{"formula": "HfTi₂InB", "sg": "P4/mmm, #123", "xc": "DFT (r2SCAN)", "log moment slope with log volume": 3.34, "hydrostatic bulk modulus [GPa]": 129}
{"formula": "La₂PtSi₃", "sg": "Fmmm, #69", "xc": "DFT (r2SCAN)", "colour CIELAB (L*)": 73, "colour CIELAB (a*)": 1, "colour CIELAB (b*)": 2, "colour CIELAB (C*)": 2}
{"formula": "MgPt5As", "sg": "P4/mmm", "xc": "DFT (r2SCAN)", "highest phonon energy [meV]": 35}
{"formula": "K₅Pb₃As₃", "sg": "Pnma, #62", "xc": "r2SCAN+rVV10", "volume [Å³ per atom]": 34.9}
{"formula": "CaHg₅In₂", "sg": "I4/mmm, #139", "xc": "Meep, on r2SCAN", "wire-grid extinction ratio at 365 nm [dB]": 22.9, "wire-grid transmittance at 365 nm [%]": 76}
{"formula": "pyrite-type CoPS", "xc": "DFT (r2SCAN)", "volume [Å³ per atom]": 13.2}
{"formula": "(101̄1)-oriented Pt₂Sn₃ surface", "sg": "R3̄c, #167", "case": "d_slab = 5.6 Å", "xc": "SG4", "work function [eV]": 4.37}
{"formula": "HfSn₃S₈", "sg": "R3̄m, #166", "xc": "GAM", "calculated band gap [eV]": 0.98}
{"formula": "Ti₄BiSb", "sg": "I4mm, #107", "xc": "DFT (r2SCAN)", "Curie Weiss temperature [K]": -201}
{"formula": "SrCaCu₂F₈", "sg": "I4̄, #82", "case": "indium-for-copper substitution (InCu) (site 2 of 2), 1 of 8 replaced", "xc": "DFT (r2SCAN)", "mean distance from the doped site to its 4 nearest neighbours [Å]": 2.027, "change in volume per atom [%]": 0.214}
{"formula": "In2Ir2O7", "sg": "Fd-3m", "xc": "hybrid DFT (HSE06)", "sizes of the largest moments within atomic spheres (Ir) [μB]": 0.52}
{"formula": "TlNbOBr₄", "sg": "C2, #5", "xc": "r2SCAN+rVV10", "lattice constant a [Å]": 13.06, "lattice constant b [Å]": 3.970, "lattice constant c [Å]": 7.655, "density [g/cm³]": 5.556, "mean distance to the nearest neighbour [Å]": 2.439, "β of the conventional cell [°]": 107.6, "experimental value": "a = 13.049, b = 4.027, c = 7.706 Å (crystal structure determination, on the paper's own axes)"}
{"formula": "LaLu₂In", "sg": "P4/mmm, #123", "xc": "HSE12s", "bulk modulus [GPa]": 42}
{"formula": "Ca₂BiSbO₆", "sg": "R3, #146", "xc": "DFT (r2SCAN)", "remark": "without LO-TO splitting", "highest zone-center phonon [cm⁻¹]": 660}
{"formula": "(010)-oriented α-As₂Se₃ surface", "xc": "DFT (r2SCAN)", "remark": "on (010), next to As and Se", "barrier to splitting gaseous H2 in r2SCAN [eV]": 1.734, "transition-state energy for splitting H2 in r2SCAN [eV]": 1.73, "energy of H2's fragments side by side in r2SCAN [eV]": 1.10}
{"formula": "La8IrCu2", "sg": "C2/m", "xc": "DFT (r2SCAN)", "width of hyperbolic range [eV]": 0.00, "mean interband ε2 from 800 to 2500 nm": 51}
{"formula": "Y4Si2O7S3", "sg": "I41/amd", "case": "Mg on Y's site, site 16h at 0 0.01 0.34", "xc": "r2SCAN with HSE06 band edges", "remark": "further charges may be stable", "transition level above valence band (0/-1) [eV]": 0.93, "transition level below conduction band (0/-1) [eV]": 2.60}
{"formula": "HfVF6", "sg": "C2/m", "xc": "r2SCAN+U", "mean spins with what they induce (V) [μB]": 3}
{"formula": "ThMo6Se6S2", "sg": "R-3", "xc": "r2SCAN+rVV10", "formation energy [eV per atom]": -0.95}
{"formula": "NaInP₂O₇", "sg": "P2₁/c, #14", "xc": "hybrid DFT (HSE06)", "calculated band gap [eV]": 5.94}
{"formula": "C16H6O8Zn2", "sg": "C2/c", "xc": "r2SCAN+rVV10 shifted to the HSE06 gap", "onset of direct absorption at 1 per μm [eV]": 4.01, "calculated onset above band gap [eV]": 0.04, "onset of direct absorption at 10 per μm [eV]": 4.06, "direct absorption at 589 nm [per μm]": 0.00, "efficiency of an ideal solar cell 0.5 μm thick by direct absorption [%]": 0.0}
{"formula": "Y₂MnGe₄O₁₂", "sg": "Cmme, #67", "xc": "r2SCAN+U", "mean Bader basin volume (Y) [Å³]": 12.3, "mean Bader basin volume (Mn) [Å³]": 10.9, "mean Bader basin volume (Ge) [Å³]": 7.6, "mean Bader basin volume (O) [Å³]": 14.9}
{"formula": "LiCl·H₂O", "sg": "Cmcm, #63", "case": "hole-type charge carriers", "xc": "HSE06 with spin–orbit coupling", "Seebeck coefficient at 300 K (doping 1e+18 per cm³) [μV/K]": 743, "Seebeck coefficient at 300 K (doping 1e+19 per cm³) [μV/K]": 545, "Seebeck coefficient at 300 K (doping 1e+20 per cm³) [μV/K]": 348, "Seebeck coefficient at 300 K (doping 1e+21 per cm³) [μV/K]": 166}
{"formula": "Sc₃OsZn₂", "sg": "Cmmm, #65", "xc": "DFT (r2SCAN)", "unscreened plasma energy of free electrons [eV]": 3.48, "least unscreened plasma energy over polarisations [eV]": 2.65, "lowest plasmon [eV]": 13.55, "sunlight absorbed by an opaque piece [%]": 48, "daylight through a 10 nm film [%]": 22, "width of hyperbolic range [eV]": 0.00}